r2SCAN meta-GGA predicts that Na2Cu(CO3)(PO4) (space group P21/m) has an EFG tensor eigenvalue Vzz for Na of 0.87 ×10²¹ V/m², a η of the EFG at Na of 0.96, a Na quadrupolar coupling constant CQ (absolute value) of 2.20 MHz, a frequency of the uppermost Na NQR line of 1.26 MHz, an EFG tensor eigenvalue Vzz for Cu of 4.21 ×10²¹ V/m² and a η of the EFG at Cu of 0.48. r2SCAN meta-GGA predicts that Ga2 P1 Sb1 (space group #122) has an occupied Sb 5p band centre relative to the VBM of -2.68 eV, a P 3p orbital occupancy per atom of 3.7 and an occupied P 3p band centre relative to the VBM of -3.57 eV. r2SCAN meta-GGA gives hexagonal La2O3 (space group P-3m1) an EFG tensor eigenvalue Vzz for La of 11.7 ×10²¹ V/m², a η of the EFG at La of 0.00, a La quadrupolar coupling constant CQ (absolute value) of 58.3 MHz and a frequency of the uppermost La NQR line of 12.5 MHz. Experimentally, it has a quadrupole coupling of 59 MHz (for La, for ¹³⁹La, by nuclear magnetic resonance, on a powder). r²SCAN with spin–orbit coupling gives La1 Ni1 P2 V1 (space group #119) a spin magnetisation of 0.27 T. r²SCAN+rVV10 with HSE06 band edges gives substitutional oxygen on the phosphorus site (OP) in Cd2 P3 Sb1 Sn2 (space group #5) (site 2b at 0 0.77 0.5, in the growth that favours it most) (remark: further charges may be stable) a formation energy E_f of the defect with charge +1 for a Fermi level at the top of the valence band of 1.31 eV, a formation energy E_f of the defect with charge 0 for a Fermi level at the top of the valence band of 1.83 eV and a formation energy E_f of the defect with charge -1 for a Fermi level at the top of the valence band of 2.22 eV. r²SCAN+rVV10 gives BeSnAsP (space group Cc) a mean atomic volume of 20.8 Å³ per atom. r2SCAN meta-GGA predicts that F8 Fr2 Sb1 (space group #12) has a formation energy of -2.52 eV atom⁻¹. r2SCAN meta-GGA gives YIr2Zn4 (space group P42/mnm) an incompressibility of 127 GPa. r2SCAN meta-GGA predicts that Ca1 Cu3 Ga2 (space group #63) has a formation energy of -0.26 eV atom⁻¹. r2SCAN meta-GGA gives La2Cu2Al (space group Immm) a stiffness coefficient c11 of 99.3 GPa, a stiffness coefficient c12 of 52.8 GPa, a stiffness coefficient c13 of 64.8 GPa, a stiffness coefficient c22 of 62.1 GPa, a stiffness coefficient c23 of 40.0 GPa and a stiffness coefficient c33 of 67.9 GPa. r²SCAN+rVV10 predicts that At4 Ba5 Si1 (space group #87) has an absorption cross section per unit volume of a small sphere in water from 400 to 700 nm of 21 μm²/μm³ and an absorption cross section per unit volume of a small sphere in water from 700 to 1350 nm of 14 μm²/μm³. r2SCAN meta-GGA gives As2 O8 Sr1 Ti1 (space group #12) a mean atomic volume of 13.9 Å³ per atom.